Computed values

formula & space group & case & method & remark & result & lab value \\
\hline
B1 RbH & - & - & DFT (PBEsol) & doubtful & average linear CTE at room temperature 37.79 ×10⁻⁶ K⁻¹; heat-capacity-weighted average of the mode Grüneisen parameters at room temperature 1.127; C$_p$(300 K) 40.66 J/(mol K); entropy at 298.15 K 63.06 J/(mol K) & - \\
LaRh$_2$Sb$_2$ & P4/nmm & element: La & a learned potential, harmonic, at constant volume, on a structure that the potential relaxed and DFT didn't & - & constant-volume heat capacity C$_V$ at 298 K (MLIP, harmonic approximation) 119.5 J/(mol K) & - \\
TbTl$_9$ & Cmmm & - & PBEsol, quasi-harmonic to first order, at constant pressure, with the electrons' part, if any & - & C$_p$ at room temperature (PBEsol) 265 J/(mol K) & - \\
perovskite HoMnO$_3$ & - & element: O & harmonic phonons (r2SCAN, with PBEsol+U's Born charges) & - & upper edge divided by lower edge of the lowest-frequency gap in the r2SCAN phonon spectrum (set to 1 without a gap) 1; zero-point energy (r2SCAN) 62.3 meV per atom; vibrational entropy S$_{vib}$ at 298 K (r2SCAN) 100.0 J/(mol K); constant-volume heat capacity at 298 K (r2SCAN, harmonic approximation) 98.0 J/(mol K); average O-projected phonon frequency (r2SCAN) 419 cm^-1; oxygen mean force constant ⟨F⟩ calculated with r2SCAN 181 N/m & HoMnO3 (P63cm): heat capacity = 105.7 J/(mol K) (298 K, one fit to own DSC data) \\
ZnHg3Te4 & P-43m & - & DFT (PBEsol) & - & average linear CTE at room temperature 6.698 ×10⁻⁶ K⁻¹; heat-capacity-weighted average of the mode Grüneisen parameters at room temperature 0.714; C$_p$(300 K) 196.00 J/(mol K); entropy at 298.15 K 400.48 J/(mol K) & - \\
RuSe$_2$ & Pnnm & - & PET-OMAD-S (machine-learned potential) & - & lowest zone-centre optic mode frequency (negative when imaginary) 119.9 cm^-1; average linear CTE at room temperature 8.431 ×10⁻⁶ K⁻¹; heat-capacity-weighted average of the mode Grüneisen parameters at room temperature 1.586; C$_p$(300 K) 69.99 J/(mol K); entropy at 298.15 K 85.50 J/(mol K) & RuSe2 (Pa-3): linear thermal expansion coefficient = 8.87 10⁻⁶/K (powder, 298 K, X-ray diffraction), heat capacity = 69.87 J/(mol K) (298 K), standard entropy = 80.8 J/(mol K) (298 K) \\
alpha-MgH$_2$ & - & - & DFT (PBEsol) & - & lowest zone-centre optic mode frequency (negative when imaginary) 182.3 cm^-1; c-axis coefficient of thermal expansion (CTE) at room temperature 7.422 ×10⁻⁶ K⁻¹; C$_p$(300 K) 36.15 J/(mol K); entropy at 298.15 K 32.70 J/(mol K) & heat capacity = 35.4 J/(mol K) (298.15 K, evaluated compilation), standard entropy = 31.09 J/(mol K) (298.15 K) \\
Cu$_3$Sc$_2$GaO$_6$ & C2/m & - & DFT (PBEsol) & - & mean high-frequency relative permittivity 6.102; average linear CTE at room temperature 3.091 ×10⁻⁶ K⁻¹; heat-capacity-weighted average of the mode Grüneisen parameters at room temperature 0.490; C$_p$(300 K) 237.0 J/(mol K); entropy at 298.15 K 268.2 J/(mol K); mean long-wavelength refractive index 2.470 & - \\
fcc Ca & Fm-3m & at 6 GPa & PET-OMAD-S (machine-learned potential) & - & average linear CTE at room temperature 13.44 ×10⁻⁶ K⁻¹; heat-capacity-weighted average of the mode Grüneisen parameters at room temperature 1.116; C$_p$(300 K) 24.13 J/(mol K); entropy at 298.15 K 35.44 J/(mol K) & Ca (Fm-3m) at ambient pressure: linear thermal expansion coefficient = 22 10⁻⁶/K (below 300 C), Grüneisen parameter = 1.16; Ca (fcc, Fm-3m) at ambient pressure: heat capacity = 26.2 J/(mol K) (298 K), standard entropy = 9.95 cal/(mol K) \\
Zr$_2$BN & Cmcm & - & PBEsol, quasi-harmonic to first order, at constant pressure & - & C$_p$ at room temperature (PBEsol) 77.6 J/(mol K) & - \\
rock-salt SrSe & Fm-3m & - & PET-OMAD-S (machine-learned potential) & - & average linear CTE at room temperature 18.03 ×10⁻⁶ K⁻¹; heat-capacity-weighted average of the mode Grüneisen parameters at room temperature 1.670; C$_p$(300 K) 49.86 J/(mol K); entropy at 298.15 K 82.30 J/(mol K) & - \\
LiMgRhSn & F-43m & - & PET-OMAD-S (machine-learned potential) & - & lowest zone-centre optic mode frequency (negative when imaginary) 146.9 cm^-1; average linear CTE at room temperature 14.57 ×10⁻⁶ K⁻¹; heat-capacity-weighted average of the mode Grüneisen parameters at room temperature 1.695; C$_p$(300 K) 92.60 J/(mol K); entropy at 298.15 K 120.44 J/(mol K) & - \\
Zr5BeSn3 & P63/mcm & - & PET-OMAD, by thermodynamic integration & - & melting temperature from a universal interatomic potential 2142 K; heat of fusion by a universal potential 352.8 kJ/mol; relative volume change upon melting from a universal machine-learning interatomic potential 6.7 % & - \\
LiHo$_2$Al & Fm-3m & - & PBEsol, quasi-harmonic to first order, at constant pressure & - & C$_p$ at room temperature (PBEsol) 96.0 J/(mol K) & - \\
GaAlN$_2$ & R-3m & - & DFT (PBEsol) & - & entropy at 298.15 K 58.84 J/(mol K) & - \\
LaNiSi & P2$_1$3 & - & a learned potential, quasi-harmonic to first order, at constant pressure, on a structure that the potential relaxed and DFT didn't & - & heat capacity at constant pressure at 300 K by a learned potential 69.6 J/(mol K) & - \\